Calculated properties

* Ag₄Pt₄ScY₃ (Cm, monoclinic), under uniaxial strain of +2.4% in the [100] direction: r2SCAN meta-GGA calculated band-gap energy 0.0 eV
* ZrW2O8 (P-3m1): HSE06+D3(BJ) calculated band-gap energy 4.9 eV [observed: ZrW2O8 (P213): band gap = 4.0 eV]
* Bi₄PbS₇ (Cm, monoclinic): HSE06 hybrid DFT calculated band-gap energy 1.5 eV
* Ba2WF8 (C2/m): HSE06 hybrid DFT calculated band-gap energy 2.0 eV
* AuMn₅Pt₄ (P4/mmm, tetragonal), antiferromagnetic order between adjacent (100) planes: DFT (PBEsol) calculated band-gap energy 0.0 eV
* Ca2Mg4Zn (R-3m): r2SCAN meta-GGA calculated band-gap energy 0.0 eV
* In5AsSb4 (Cm), (010) surface, 9.1 Å film: r2SCAN meta-GGA calculated band-gap energy 1.1 eV
* Ir₂NpSi₂ (P4/nmm, tetragonal): DFT (PBEsol) (remark: not the ground state) calculated band-gap energy 0.0 eV
* KTiPSe5 (C2/m): HSE06 hybrid DFT calculated band-gap energy 1.6 eV
* AcClS (F4̄3m, cubic), +0.5% isotropic strain within the (111) plane: HSE06 hybrid DFT calculated band-gap energy 4.8 eV
* AgF₈Hg₂Tl (Pmmm, orthorhombic): HSE06 hybrid DFT calculated band-gap energy 0.3 eV
* AgInO₈Se₂ (C2/m, monoclinic): GAM calculated band-gap energy 1.5 eV